Computed values

## Hf2ZrN (space group Immm, orthorhombic)
HSE06 results
density of states within about 0.2 eV of the Fermi level: 0.363 states/eV per atom
mean Fermi velocity: 4.410 10⁵ m/s

## ZnMnO2F2 (space group Cmmm, orthorhombic)
optB88-vdW+U results
density of states within about 0.2 eV of the Fermi level: 0.533 states/eV per atom
spin polarisation near the Fermi level: 99.95 %
largest spin moment on one atom: 3.516 μB

## Ta2RuAl3 (space group R-3m, rhombohedral)
N12 results
density of states within about 0.2 eV of the Fermi level: 0.781 states/eV per atom

## LaCo2P2 (space group P4/nmm), (100) surface, 4.0 Å film
PBEsol results
density of states within about 0.2 eV of the Fermi level: 0.735 states/eV per atom
spin polarisation near the Fermi level: -34.62 %
largest spin moment on one atom: 0.559 μB

## Rb2AuBr3Cl (space group Amm2, orthorhombic)
HSE06 results
density of states within about 0.2 eV of the Fermi level: 0.445 states/eV per atom

## Zr8NO2, (10-10) slab, roughly 12 angstroms thick, using the ordered phase's crystallographic axes, outermost oxygen atoms replaced by sulfur
HSE06 results
density of states within about 0.2 eV of the Fermi level: 0.587 states/eV per atom

## ZrNiGa (space group P-62m, hexagonal)
SCAN results
density of states within about 0.2 eV of the Fermi level: 0.349 states/eV per atom

## Ti3AuIn2 (space group P4/mmm, tetragonal), at the lattice parameters of Sc3AuIn2
r2SCAN+SOC results
density of states within about 0.2 eV of the Fermi level: 0.791 states/eV per atom
largest spin moment on one atom: 1.139 μB
largest orbital moment on one atom, in size: 0.022 μB

## ScHf3N4 (space group Pm-3m, cubic)
LDA results
density of states within about 0.2 eV of the Fermi level: 0.274 states/eV per atom

## UFeAl (space group P-62m, hexagonal)
mBEEF results
remark: doubtful
density of states within about 0.2 eV of the Fermi level: 1.575 states/eV per atom
spin polarisation near the Fermi level: 55.40 %
largest spin moment on one atom: 2.004 μB

## Zr2WAu (space group P4/mmm)
HSE06 results
density of states within about 0.2 eV of the Fermi level: 0.542 states/eV per atom
mean Fermi velocity: 6.020 10⁵ m/s

## NbTi2 (space group Fd-3m, cubic)
PBEsol+SOC results
density of states within about 0.2 eV of the Fermi level: 1.869 states/eV per atom
largest spin moment on one atom: 0.507 μB
largest orbital moment on one atom, in size: 0.007 μB

## ordered Sn0.5Si0.5C (space group R3m, rhombohedral)
rev-vdW-DF2 results
density of states within about 0.2 eV of the Fermi level: 0.239 states/eV per atom

## HfTiCN (space group Pmma, orthorhombic)
OFR2 results
density of states within about 0.2 eV of the Fermi level: 0.423 states/eV per atom

## V6PdPt (space group Pm-3, cubic)
r²SCAN results
density of states within about 0.2 eV of the Fermi level: 1.410 states/eV per atom

## CoNi2Ga3 (space group P4/mmm, tetragonal), at a pressure of 6 GPa
AM05 results
density of states within about 0.2 eV of the Fermi level: 0.538 states/eV per atom

## Heusler TiCo2Al, under uniaxial strain of +3% in the [001] direction, other dimensions fixed
r²SCAN results
density of states within about 0.2 eV of the Fermi level: 0.304 states/eV per atom
mean Fermi velocity: 4.323 10⁵ m/s
spin polarisation near the Fermi level: 96.98 %
largest spin moment on one atom: 0.851 μB
energy relative to the unstrained cell: 9.928 meV/atom
uniaxial stress, positive in tension: 8.354 GPa
experiment: unstrained TiCo2Al (Fm-3m): ordered moment 0.35 μB (for Co)

## Zr3NbSi2C2 (space group P3m1, trigonal)
PBEsol results
density of states within about 0.2 eV of the Fermi level: 0.475 states/eV per atom

## Sn4FeAl2O (space group P-3m1)
r²SCAN results
density of states within about 0.2 eV of the Fermi level: 0.446 states/eV per atom
spin polarisation near the Fermi level: -9.25 %
largest spin moment on one atom: 2.499 μB

## Ru7Rh (space group P-6m2, hexagonal)
WC results
density of states within about 0.2 eV of the Fermi level: 0.816 states/eV per atom

## Ti4Au3 (space group I4/mmm, tetragonal)
WC results
density of states within about 0.2 eV of the Fermi level: 0.787 states/eV per atom

## MgLaNi2P2 (space group P-3m1, trigonal)
LAK results
density of states within about 0.2 eV of the Fermi level: 0.472 states/eV per atom

## ZrTiSi (space group I4/mmm, tetragonal)
PBEsol results
density of states within about 0.2 eV of the Fermi level: 0.874 states/eV per atom
shear modulus (Hill average): 69.80 GPa
Young's modulus (Hill average): 179.8 GPa
elastic constant C11: 187.8 GPa
elastic constant C12: 141.8 GPa
elastic constant C13: 78.28 GPa

## LaAuSi (space group Pmmm, orthorhombic)
r2SCAN+D3(BJ) results
density of states within about 0.2 eV of the Fermi level: 0.425 states/eV per atom

## La2CoPtGe4 (space group Amm2, orthorhombic)
vdW-DF results
density of states within about 0.2 eV of the Fermi level: 0.489 states/eV per atom

## YTiIr2 (space group P4/mmm, tetragonal)
LDA results
density of states within about 0.2 eV of the Fermi level: 0.826 states/eV per atom
mean Fermi velocity: 3.110 10⁵ m/s

## Hf2InN (space group R-3m, rhombohedral), under uniaxial strain of +2% in the [11-20] direction, other dimensions fixed
r²SCAN results
density of states within about 0.2 eV of the Fermi level: 0.397 states/eV per atom
energy relative to the unstrained cell: 5.653 meV/atom
uniaxial stress, positive in tension: 5.246 GPa

## TiSnPtTe6 (space group Cm, monoclinic), biaxial ε_∥ = -2.4%, (010) plane
r2SCAN+rVV10 results
density of states within about 0.2 eV of the Fermi level: 0.179 states/eV per atom
energy relative to the unstrained cell: 6.695 meV/atom
mean in-plane stress, positive in tension: -1.550 GPa

## Sc5Rh4Cu (space group P4/mmm, tetragonal), [100], [001] shear strain component = +1.5%
PBEsol results
density of states within about 0.2 eV of the Fermi level: 0.434 states/eV per atom
energy relative to the unstrained cell: 0.621 meV/atom
shear stress: 0.844 GPa

## Nb2VC (space group P63/mmc, hexagonal)
r²SCAN results
density of states within about 0.2 eV of the Fermi level: 0.604 states/eV per atom
spin polarisation near the Fermi level: 30.38 %
largest spin moment on one atom: 1.820 μB

## Sr2PdAg(010) (space group P21/m, monoclinic), 4.6 Å thick
r2SCAN+SOC results
remark: doubtful
density of states within about 0.2 eV of the Fermi level: 0.625 states/eV per atom

## Ag2Cu7(11-20) (space group P-31m, trigonal), 4.6 Å thick
BEEF-vdW results
density of states within about 0.2 eV of the Fermi level: 0.385 states/eV per atom